Task: estimate the r2SCAN result for the (010) Cu2 Ni1 Sn4 surface [C2/m, monoclinic] (slab thickness = 10.3 Å).
Answer: near-Fermi-level density of states (DOS, window half-width ≈ 0.2 eV) 0.386 states/eV per atom

Q: What does HSE06 give for Pb3O4 [P42/mbc]?
A: The high-frequency dielectric constant ε$_{∞}$ is 4.94, the optical refractive index is 2.22, the birefringence Δn is 0.034, the below-gap reflectance is 0.144 and the electronic polarizability is 17.8 Å³ per formula unit.
Experimentally, it has a refractive index of 2.42 (at 671 nm, mineralogical index in lithium light) and a size of the birefringence of 0.01 (tetragonal, at 589 nm).

Q: What does r²SCAN+SOC give for O2 Rb1 Tl1 [R$\bar{3}$m, rhombohedral] (remark: The undoped crystal's own electrons and holes change the coefficient by 10 μV/K or more up to 10¹⁸ per cm³ at 900 K, and the second set's often at heavier doping and lower temperature too. Those values hang on the gap, and on giving electrons and holes the same relaxation time. r2SCAN usually makes a gap too narrow. HSE06 gives these bands a gap of 2.02 eV)?
A: The intrinsic σ/τ at 900 K is 0.0073 ×10¹⁸ per Ω m s.

Task: estimate the LDA result for Bi2GeTe4 [C2/m].
Answer: mean atomic volume 31.9 Å3/atom
As measured, Bi2GeTe4 (R-3m) has a volume of 29.61 Å³/atom (diffraction).

Q: What does r²SCAN+U shifted to the HSE06 gap give for Mg2 Ni1 O8 Ta2 [C2/c, monoclinic]?
A: The photon energy hν at the 1 per micron onset of direct absorption is 5.34 eV, the calculated absorption threshold measured from the band-gap energy is 0.42 eV, the photon energy hν at the 10 per micron onset of direct absorption is 5.63 eV, the 589 nm absorption coefficient due to k-conserving transitions is 0.00 per μm and the η$_{max}$ of an ideal 0.5 μm thick solar cell (direct transitions only) is 0.0 %.

Q: What does r²SCAN+U give for NaZnFe2(PO4)3 [P212121]?
A: The Bader volume averaged over Na sites is 8.9 Å³, the Bader volume averaged over Zn sites is 9.3 Å³, the Bader volume averaged over Fe sites is 8.8 Å³, the Bader volume averaged over P sites is 2.8 Å³ and the Bader volume averaged over O sites is 15.8 Å³.

Q: What does HSE06 give for C6H18CaN2O7 [C2/c]?
A: The calculated smallest valence-to-conduction band separation at the same k-point is 6.50 eV and the bandgap calculated with spin–orbit coupling (SOC) is 6.50 eV.

Task: estimate the r²SCAN+rVV10 result for La4IrPS2 [P2/m].
Answer: interband part of Im ε(ω) at a photon energy of 3 eV 10 and interband part of Im ε(ω) at a photon energy of 5 eV 7.9

Task: estimate the r2SCAN result for KTlGeTe5 [I4/mcm].
Answer: E$_{form}$ -0.38 eV/atom

Q: What does r²SCAN+rVV10 with HSE06 band edges give for a niobium atom occupying a molybdenum lattice site (NbMo) in ordered W$_{0.5}$Mo$_{0.5}$Se$_{2}$ [P$\bar{6}$m2, hexagonal] (defect formation energy minimized over growth conditions)?
A: The defect formation energy at the valence band maximum (q = 0) is 0.35 eV and the defect formation energy at the valence band maximum (q = -1) is 0.44 eV.

Q: What does PBEsol give for a neutral tellurium vacancy (VTe) (next to 3 Cu and 1 In) in Cu1 In1 Te2 [R3m, rhombohedral] (supercell of 28 atoms)?
A: The near-Fermi-level density of states (DOS, window half-width ≈ 0.4 eV) is 0.154 states/eV per atom.

Q: What does r2SCAN give for the (101) Hf1 Pt4 Sb4 Ti2 surface [I$\bar{4}$2m, tetragonal] (top layer Sb, then Pt)?
A: The electron work function is 4.64 eV.

Q: What does r2SCAN give for CaCuSi4O10 [P4/ncc]?
A: The Ca-projected mean phonon frequency is 204 cm-1, the Cu-projected mean phonon frequency is 224 cm-1, the Si-projected mean phonon frequency is 603 cm-1 and the O-projected mean phonon frequency is 515 cm-1.

Task: estimate the r²SCAN+rVV10 result for Br2 Ga2 I2 Pb1 [C2/m, monoclinic].
Answer: electron effective mass m$_{e}$* along the b direction 0.30 m0, electron effective mass perpendicular to the bc plane 0.48 m0 and electron effective mass m$_{e}$* along the c direction 1.8 m0

Q: What does r2SCAN give for Bi2 Pd4 Sb2 Zr3 [I$\bar{4}$2m, tetragonal]?
A: The V$_{zz}$(Bi) is 18.1 ×10²¹ V/m², the EFG asymmetry parameter η at the Bi site is 0.00, the size of the Bi NMR quadrupolar coupling C$_{Q}$ is 184 MHz, the maximum bismuth nuclear quadrupole resonance (NQR) frequency is 30.7 MHz, the V$_{zz}$(Sb) is -8.48 ×10²¹ V/m² and the EFG asymmetry parameter η at the Sb site is 0.16.

Task: estimate the r²SCAN+rVV10 shifted to the HSE06 gap result for Hf1 K2 Np2 Se6 [C2/m, monoclinic].
Answer: long-wavelength index of refraction 2.59, high-frequency dielectric constant ε$_{∞}$ 6.70, real part of the complex refractive index at 589 nm 2.81, zero-frequency electronic birefringence Δn(0) 0.572, refractive-index anisotropy at 589 nm 0.756 and photon energy hν at the 1 per micron onset of direct absorption 1.67 eV

Task: estimate the r2SCAN result for Ge2 Sc1 [Cmcm, orthorhombic] (T/K = 600) (remark: metallic, and in good metals electrons carry most of the heat; by r2SCAN, their part is 38 W/(m K) at 300 K; the lattice part leaves out scattering by electrons, so may be too high).
Answer: κ$_{lat}$ 3.3 W/mK, lattice thermal conductivity κ$_{pure}$ of isotopically pure material 3.4 W/mK, lattice thermal conductivity κ$_{L}$ for 100 nm grains 2.5 W/mK, phonon thermal diffusivity 1.5 mm²/s, heat capacity at constant volume (C$_{v}$) 2.22 MJ/(m³ K) and heat-capacity-weighted relative anharmonic linewidth (% of phonon frequency) 4.0

Q: What does r2SCAN give for K2BeH4 [Pnma]?
A: The bulk elastic modulus is 21 GPa.

Task: estimate the r²SCAN+rVV10 result for a film of In(101) on ThO$_{2}$(111) (remark: this method failed a lab check: work of separation).
Answer: work of interfacial separation 0.567 J m⁻²

Q: What does r2SCAN give for Co1 P2 Sc3 [Pnma, orthorhombic]?
A: The elastic stiffness constant C$_{44}$ is 80.9 GPa, the elastic stiffness constant C$_{55}$ is 73.7 GPa and the elastic stiffness constant C$_{66}$ is 84.5 GPa.

Task: estimate the r2SCAN result for Au1 Ba2 Ca1 Sr1 [P4/mmm, tetragonal].
Answer: elastic stiffness constant C$_{11}$ 32.9 GPa, elastic stiffness constant C$_{12}$ 8.7 GPa, elastic stiffness constant C$_{13}$ 12.2 GPa, elastic stiffness constant C$_{33}$ 31.4 GPa, elastic stiffness constant C$_{44}$ 10.1 GPa and elastic stiffness constant C$_{66}$ 6.0 GPa

Task: estimate the HSE06 result for F27 H24 Mg8 N6 Ru1 Tl3 [R$\bar{3}$, rhombohedral].
Answer: E$_{form}$ -1.98 eV/atom

Task: estimate the r2SCAN result for ordered Ba$_{0.5}$Ca$_{0.5}$ScF$_{5}$ [I4/mmm, tetragonal].
Answer: V$_{zz}$(Ba) -1.15 ×10²¹ V/m², EFG asymmetry parameter η at the Ba site 0.00, size of the Ba NMR quadrupolar coupling C$_{Q}$ 6.56 MHz, maximum barium nuclear quadrupole resonance (NQR) frequency 3.28 MHz, V$_{zz}$(Ca) 0.37 ×10²¹ V/m² and EFG asymmetry parameter η at the Ca site 0.00

Task: estimate the MACE-MPA-0 (machine-learned potential) result for ordered Zr$_{0.75}$Ti$_{0.25}$O$_{2}$ [P$\bar{4}$3m, cubic] (-2.4% (001) biaxial strain).
Answer: strain energy 15.85 meV per atom and average in-plane normal stress (+ tensile, − compressive) -9.444 GPa